compound & symmetry & case & functional & cell volume per atom [Å³ per atom] & experimental value \\
\hline
CrNi$_{6}$Sn & P4/mmm & - & PET-OMat-S (machine-learned potential) & 12.0 & - \\
C$_{3}$H$_{7}$NS & P2$_{1}$2$_{1}$2$_{1}$ & - & r2SCAN+rVV10 & 9.6 & - \\
Cs$_{2}$LuScTe$_{4}$ & R$\bar{3}$m & 2 + 2 superlattice & HSE & 37.3 & - \\
Ti$_{2}$NbCo$_{4}$Ge$_{4}$ & Immm & -0.75% biaxial strain in the (010) plane & PET-OMAD-S (machine-learned potential) & 13.2 & - \\
Sr2N & R-3m & - & r2SCAN+rVV10 & 29.3 & - \\
Rb$_{6}$InAs$_{3}$ & P2$_{1}$/m & - & r2SCAN+rVV10 & 35.5 & - \\
ordered La$_{2}$AsSe$_{0.5}$S$_{0.5}$ & Imma & - & r2SCAN+rVV10 & 28.1 & - \\
21R-SiC & - & - & EDIP (force field) & 10.4 & SiC (P3m1): volume = 10.34 Å³/atom (diffraction) \\
Hf2TaVS4Se4 & C2/m & - & rVV10 & 22.6 & - \\
ordered FeSn$_{0.5}$Si$_{0.5}$ & P4/mmm & - & MACE-MPA-0 (machine-learned potential) & 12.7 & - \\
MgB$_{8}$H$_{6}$ & C2/m & - & r²SCAN & 14.1 & - \\
C$_{4}$H$_{12}$Ag$_{2}$N$_{4}$O$_{8}$Pt & P2$_{1}$/c & at 2 GPa & rVV10 & 9.5 & C4H12Ag2N4O8Pt (P21/c) at ambient pressure: volume = 10.39 Å³/atom (120 K, diffraction) \\
TaNb$_{6}$ & I4/mmm & +2.4% biaxial strain in the (001) plane & GGA-PBEsol & 17.8 & - \\
K$_{2}$HOCl & P2$_{1}$/m & - & LDA & 18.8 & - \\
V$_{5}$Fe$_{2}$ & C2/m & - & r²SCAN & 12.7 & - \\
Mg$_{9}$CoPd$_{2}$Au$_{6}$ & P$\bar{3}$1m & - & r²SCAN & 16.8 & - \\